First-principles data

Calculations on Ca2 N1 (R-3m, #166) with GGA-PBE yield a DOS near EF (about ±0.2 eV) of 0.304 states/eV per atom, a mean Fermi speed of 4.571 10⁵ m/s, an isotropic shear modulus μ (Hill approximation) of 15.15 GPa, an E_VRH of 39.66 GPa, an elastic constant C11 of 100.7 GPa and an elastic constant C12 of 28.15 GPa. Calculations on beta-Zr (Im-3m, #229) with GGA-PBEsol yield a DOS near EF (about ±0.2 eV) of 1.674 states/eV per atom, a mean Fermi speed of 4.289 10⁵ m/s and an E − E_hcp of 65.27 meV/atom. With GGA-PBEsol, we obtain for In (I4/mmm) (+2% uniaxial strain along [100]) a DOS near EF (about ±0.2 eV) of 0.444 states/eV per atom, a mean Fermi speed of 15.02 10⁵ m/s, an unscreened plasma energy averaged over polarisation directions of 10.78 eV, a mean ρ0 × λ over crystal directions of 6.847 10⁻¹⁶ Ω m² and a σ_uniaxial (tensile > 0) of 0.131 GPa. In the lab, unstrained In (I4/mmm) shows a plasma energy of 10.9 eV (unrestricted Drude plus two-Lorentz fit). With optB88-vdW, we obtain for TaMo (Pm-3m) a DOS near EF (about ±0.2 eV) of 0.599 states/eV per atom, a mean Fermi speed of 7.954 10⁵ m/s, an unscreened plasma energy averaged over polarisation directions of 7.999 eV and a mean ρ0 × λ over crystal directions of 6.767 10⁻¹⁶ Ω m². Calculations on Ag1 Al1 Ru1 Ti1 (I-4m2, #119) with GGA-PBEsol yield a DOS near EF (about ±0.2 eV) of 0.663 states/eV per atom, a mean Fermi speed of 3.440 10⁵ m/s, an elastic constant C11 of 195.3 GPa, an elastic constant C12 of 205.0 GPa, an elastic constant C13 of 129.4 GPa and an elastic constant C33 of 240.8 GPa. Calculations on O2 Ru1 (P4₂/mnm, #136) with GGA-PBEsol yield a DOS near EF (about ±0.2 eV) of 0.559 states/eV per atom, an unscreened plasma energy averaged over polarisation directions of 3.650 eV, an in-plane Drude plasma frequency of 3.649 eV, an intraband plasma energy for polarisation parallel to the c axis of 3.652 eV, a mean ρ0 × λ over crystal directions of 11.65 10⁻¹⁶ Ω m² and a ρ0λ within the basal plane of 11.91 10⁻¹⁶ Ω m². Measurements on it find a plasma energy of 5.22 eV (Drude term of Drude-Lorentz fit, bulk) and a plasma energy of 3.16 eV (in the basal plane, reflectivity). Calculations on cubic ReO₃ with rev-vdW-DF2 (remark: doubtful) yield a DOS near EF (about ±0.2 eV) of 0.231 states/eV per atom. Calculations on Ge2 Mo1 Si2 W1 (P4/mmm, #123) with GGA-PBEsol yield a DOS near EF (about ±0.2 eV) of 0.145 states/eV per atom, an isotropic shear modulus μ (Hill approximation) of 170.2 GPa, an E_VRH of 400.0 GPa, an elastic constant C11 of 387.1 GPa, an elastic constant C12 of 120.9 GPa and an elastic constant C13 of 95.28 GPa.